Values from experiment

Measurements on Al2SiO5 (Pnma, 32 atoms per cell, single crystal, single-crystal X-ray diffraction) yield a cell volume V of 331.2 Å³.
Measurements on Ru3Sn7 (Ir3Sn7 type (D8f), Im-3m, Z = 4) yield a cell volume V of 817.7 Å³.
Measurements on LuGa3 (Pm-3m, Z = 1, diffraction) yield a cell volume V of 72.46 Å³.
Measurements on GdNi5 (CaCu5 type, P6/mmm, 6 atoms per cell) yield a cell volume V of 82.71 Å³.
By experiment, one obtains for Mg3Al2(SiO4)3 (pyrope, Ia-3d, Z = 8) a cell volume V of 1505 Å³.
By experiment, one obtains for C9H15NO7S (P1, 33 atoms per cell, 150 K, diffraction) a cell volume V of 291.1 Å³.
By experiment, one obtains for Fe3O4 (Fd-3m, Z = 8, 8 K, diffraction) a cell volume V of 589.7 Å³.
By experiment, one obtains for CdS (Fm-3m, 8 atoms per cell, powder) a cell volume V of 163.1 Å³.
Measurements on K2CsSc(PO4)2 (glaserite type, P-3m1, Z = 1) yield a cell volume V of 206.2 Å³.
By experiment, one obtains for C4H3ClN (Pca21, 72 atoms per cell, 293 K, diffraction) a cell volume V of 814.2 Å³.
Measurements on MgAg (β', Pm-3m, Z = 1, powder, 295 K, slightly Ag-rich, 17.34 wt% Mg, X-ray diffraction) yield a cell volume V of 36.27 Å³.
Measurements on SrMnGe (P4/nmm, 6 atoms per cell, diffraction) yield a cell volume V of 145.4 Å³.
By experiment, one obtains for RbNpCuS3 (Cmcm, 24 atoms per cell, single crystal, 100 K, single-crystal X-ray diffraction) a cell volume V of 582.1 Å³.
By experiment, one obtains for KCdAu3C6N6 (P312, Z = 1, 100 K, diffraction) a cell volume V of 329.4 Å³.
By experiment, one obtains for MnBi (pyrrhotite type, P63/mmc, Z = 2) a cell volume V of 98.62 Å³.
Measurements on Th3P4 (Th3P4 type, I-43d, 28 atoms per cell) yield a cell volume V of 640.1 Å³.
By experiment, one obtains for CaIn2P2 (P63/mmc, 10 atoms per cell, 90 K, diffraction) a cell volume V of 243.9 Å³.
Measurements on Na2CaS2O8 (C2/c, Z = 4, diffraction) yield a cell volume V of 664.7 Å³.
By experiment, one obtains for Mn2SiO4 (Pnma, 28 atoms per cell, diffraction) a cell volume V of 325 Å³.
Measurements on H2C2NO (P21/c, 24 atoms per cell, 293 K, diffraction) yield a cell volume V of 231.6 Å³.
Measurements on AgC2N3 (P3121, Z = 3, single crystal, 293 K, single-crystal X-ray diffraction) yield a cell volume V of 256.4 Å³.
Measurements on K2NaMoF6 (cubic elpasolite, Fm-3m, 40 atoms per cell) yield a cell volume V of 614.3 Å³.
By experiment, one obtains for CuBr (β, wurtzite, P63mc, 4 atoms per cell, 703 K) a cell volume V of 93.01 Å³.
Measurements on Cs2CuCl4 (Pnma, 28 atoms per cell, diffraction) yield a cell volume V of 920.1 Å³.
Measurements on K2P3H7O9 (P-1, 42 atoms per cell, diffraction) yield a cell volume V of 530.6 Å³.
Measurements on ThB6 (Pm-3m, Z = 1, diffraction) yield a cell volume V of 69.59 Å³.
Measurements on YPd2Sn (MnCu2Al type, Fm-3m, Z = 4) yield a cell volume V of 301 Å³.
By experiment, one obtains for CaIr2P2 (P3221, Z = 3, diffraction) a cell volume V of 266 Å³.
Measurements on C3H8O2NCl (P21/c, Z = 4, 150 K, diffraction) yield a cell volume V of 580.3 Å³.
Measurements on NaBePO4 (P21/c, 84 atoms per cell, diffraction) yield a cell volume V of 902.4 Å³.
Measurements on Pb3O4 (PbPb2O4 type, P42/mbc, 28 atoms per cell) yield a cell volume V of 517.7 Å³.
Measurements on SrLuCuS3 (Cmcm, Z = 4, polycrystal, powder X-ray diffraction) yield a cell volume V of 507.1 Å³.